First-principles data

| Formula | Symmetry | Case | observed | Functional | Volume [Å^3/atom] |
|---|---|---|---|---|---|
| wurtzite boron phosphide | - | ε_[0001] = -2.4%, uniaxial | unstrained BP (F-43m): volume = 11.68 Å³/atom (diffraction) | PBEsol | 11.3 |
| PbSiGe2 | Pmm2 | - | - | PET-OMat-S (machine-learned potential) | 27.3 |
| paraelectric SbSI | Pnma | - | volume = 29.49 Å³/atom (diffraction) | r²SCAN+rVV10 | 30.1 |
| CuAuSn3 | P-1 | - | - | r²SCAN | 21.7 |
| ordered Hg0.25Zn0.75S0.5Se0.5 | R3m, No. 160 | ε_biax = -1% in the (0001) plane | - | HSE06 | 22.6 |
| Cd1 Mg5 S6 | C2/m, No. 12 | - | - | PBEsol | 17.8 |
| Li3 O8 Sc3 Tc1 | R-3m, No. 166 | - | - | r²SCAN | 10.8 |
| Al1 P2 Ti6 | P-62m, No. 189 | - | - | r²SCAN | 15.5 |
| ordered In0.4Sc0.6N | C2/m, No. 12 | - | - | r²SCAN | 11.9 |
| As1 Li3 Rh4 | R-3m, No. 166 | - | - | r²SCAN | 12.5 |
| Ge1 P1 Ru2 | P21/c, No. 14 | - | - | r²SCAN | 14.0 |
| Co1 Cu5 Pt4 | C2/m, No. 12 | - | - | BEEF-vdW | 13.8 |
| CuMgHg2GaTe5 | C2221 | - | - | r²SCAN+rVV10 | 31.1 |
| Ni3Sn-type CrCo3 | - | - | - | r²SCAN | 11.1 |
| Er4O3Br4 | Pmm2 | - | - | r²SCAN+rVV10 | 21.0 |
| ordered Rb0.25K0.75Na0.5Li0.5Te | Fmm2, No. 42 | - | - | PET-OMat-S (machine-learned potential) | 34.0 |
| Br6 Dy1 Li1 Rb2 | Fm-3m, No. 225 | - | Br6 Dy1 Li1 Rb2 (I4/mmm): volume = 32.70 Å³/atom (diffraction) | r²SCAN+rVV10 | 31.9 |
| Na1 O7 V3 | C2, No. 5 | - | - | r²SCAN+U | 12.6 |
| Pb1 Ta2 | I4/mmm, No. 139 | - | - | HSE06 | 19.6 |
| Er1 Li1 O2 | I41/amd, No. 141 | - | volume = 12.53 Å³/atom (diffraction) | r²SCAN | 12.3 |
| zinc-blende cadmium selenide | F-43m, No. 216 | - | CdSe (P63mc): volume = 28.05 Å³/atom (diffraction) | LDA | 27.1 |
| Mo2 Na2 O10 U1 | P212121, No. 19 | - | volume = 16.39 Å³/atom (diffraction) | r²SCAN | 16.5 |
| Ni1 Ru1 | Pmmn, No. 59 | - | - | r²SCAN | 12.1 |
| Al1 Ga6 Mg1 | P4/mmm, No. 123 | external pressure of 10 GPa | - | r²SCAN+rVV10 | 15.3 |
| Ag2 Al4 Ir1 Pt1 | P4mm, No. 99 | ε_[100] = +3%, uniaxial | - | r²SCAN | 15.2 |
| B2 Ga1 Ge1 Hf4 | P-6m2, No. 187 | - | - | OFR2 | 16.9 |
| Ag1 Rb1 Se4 | P212121, No. 19 | - | volume = 29.03 Å³/atom (diffraction) | r²SCAN+rVV10 | 28.2 |
| S1 Se1 V1 | Pm, No. 6 | - | - | r²SCAN+D3(BJ) | 18.8 |
| La1 Li2 S1 Sb1 Te3 | Pm, No. 6 | - | - | PBEsol | 27.1 |
| ordered CuIn0.5Al0.5S0.5Se1.5 | P1, No. 1 | - | - | HSE06 | 22.5 |
| Eu1 H4 Zn1 | Pnma, No. 62 | - | - | r²SCAN | 11.1 |
| Ge1 N5 Ta1 Y2 | Cmc21, No. 36 | - | - | r²SCAN | 12.1 |